Simulation summary

compound & symmetry & case & method & remark & result & experiment \\
\hline
C2H6N4NaO4P & C2/c & - & HSE06 & - & theoretical minimum direct band gap 6.47 eV; theoretical band gap with SOC 6.47 eV & - \\
V2Ir2Pd & P4/mbm & - & r2SCAN & - & average interband ε₂ between 800 and 2500 nm 47 & - \\
MnPtCr2O8 & Cmmm & - & r2SCAN+U & - & CIELAB lightness L* 55; a* -1; CIELAB b* -6; colour coordinate C* (CIELAB) 6 & - \\
MgHf3Ru4 & P4/mmm & - & r2SCAN & - & optical dielectric constant (real part, 633 nm) 8.6; imaginary part of the dielectric function at 633 nm 21 & - \\
NpIBr3 & Pmma & - & HSE06 & - & theoretical minimum direct band gap 1.87 eV & - \\
Mg2ZnIrO6 & R3 & - & r2SCAN & - & m*_DOS (electrons) 2.0 m0; conduction band effective density of states Nc at room temperature 6.9e+19 cm^-3; E(next same-spin CB) − E(lowest CB) 0.25 eV; hole effective mass 4.1 m0; hole DOS effective mass 7.3 m0; Nv at room temperature 5e+20 cm^-3 & - \\
NiGeTeO6 & P-31c & - & r2SCAN+U & - & vibrational free energy at 50 K 78 meV atom⁻¹; vibrational free energy at 100 K 77 meV atom⁻¹; vibrational free energy at 200 K 71 meV atom⁻¹; vibrational free energy at 298 K 58 meV atom⁻¹; vibrational free energy at 600 K -15 meV atom⁻¹; vibrational free energy at 1000 K -166 meV atom⁻¹ & - \\
Ga4AsP3 & P-43m & - & r2SCAN & - & nearest-neighbour bond length d(Ga–P) 2.37 Å; nearest-neighbour bond length d(Ga–As) 2.42 Å & - \\
NbVSe5 & P21/m & - & r2SCAN+rVV10 & - & mean Bader charge on niobium atoms 1.65 e; mean Bader charge on vanadium atoms 1.39 e; mean Bader charge on selenium atoms -0.61 e & - \\
Nb2NiP & P21/m & - & r2SCAN & - & bulk modulus B0 226 GPa & - \\
neodymium iridate & Fd-3m & - & r2SCAN & - & Curie–Weiss temperature excluding 4f moments 64 K & - \\
KTeOF3 & P21 & Bi substituting for Te, 1 in 4 & TASK & - & net spin magnetic moment per cell 1 μB; largest local spin magnetic moment μ_spin 0.816 μB & - \\
TaMnRuSn & F-43m & - & r2SCAN & signs depend on the cell's orientation & piezoelectric tensor component e14 -0.50 C/m2 & - \\
PdGa4 & P-421c & - & r2SCAN & - & nearest-neighbour bond length d(Pd–Ga) 2.60 Å & - \\
CoGa2Al6 & P-62m & - & r2SCAN & - & optical dielectric constant (real part, 633 nm) -4.7; imaginary part of the dielectric function at 633 nm 47 & - \\
Hf2Zr7Rh2 & C2/m & - & r2SCAN & - & resistivity–mean free path product along the worst axis 21.0 ×10⁻¹⁶ Ω m²; transport spin polarization 0.0 % & - \\
Ta4GaSi & P4/mcc & (101) surface & r2SCAN & - & γ_surf 2.73 J m-2 & - \\
Hf3TiAs2P2 & P3m1 & - & r2SCAN & - & cell volume per atom 18.1 Å^3/atom & - \\
BaIr4In2Ge4 & I-42m & - & r2SCAN shifted to the HSE06 gap & - & refractive index extrapolated to infinite wavelength 4.42; ε∞ 19.5; refractive index at 589 nm 4.81; birefringence in the long-wavelength limit 0.410; birefringence (λ = 589 nm) 0.168; E_onset (direct absorption, α = 1/μm) 0.91 eV & - \\
KGaSb4 & Pnma & - & strained cells' levels (r2SCAN, without spin-orbit coupling) & - & conduction-band deformation potential 3.9 eV & - \\
FeRh2O6 & P-31m & - & r2SCAN+U & - & mean Bader charge on iron atoms 1.98 e; mean Bader charge on rhodium atoms 1.73 e; mean Bader charge on oxygen atoms -0.91 e & - \\
C44H30N4 & P-1 & - & r2SCAN+rVV10 shifted to the HSE06 gap & - & theoretical excess of the optical onset over the energy gap 0.03 eV; E_onset (direct absorption, α = 10/μm) 2.01 eV; ideal solar cell efficiency for a 0.5 μm thick absorber with direct absorption only 19.8 % & - \\
CoNi & C2/m & - & r2SCAN & - & site-resolved magnetic moment (Co) 2.01 μB; site-resolved magnetic moment (Ni) 0.77 μB & CoNi (alloy, Fm-3m): ordered moment = 1.8 μB (for Co, neutron diffuse scattering); CoNi (Fm-3m): ordered moment = 0.6 μB (for Ni, neutron diffraction) \\
ScPd9Sb2 & P4/mmm & - & r2SCAN & - & EFG tensor eigenvalue Vzz for Sc 0.76 ×10²¹ V/m²; EFG asymmetry (Sc) 0.00; magnitude of the Sc quadrupole coupling constant 4.06 MHz; Sc NQR frequency ν_NQR (highest line) 0.870 MHz; EFG tensor eigenvalue Vzz for Sb 2.79 ×10²¹ V/m²; EFG asymmetry (Sb) 0.00 & - \\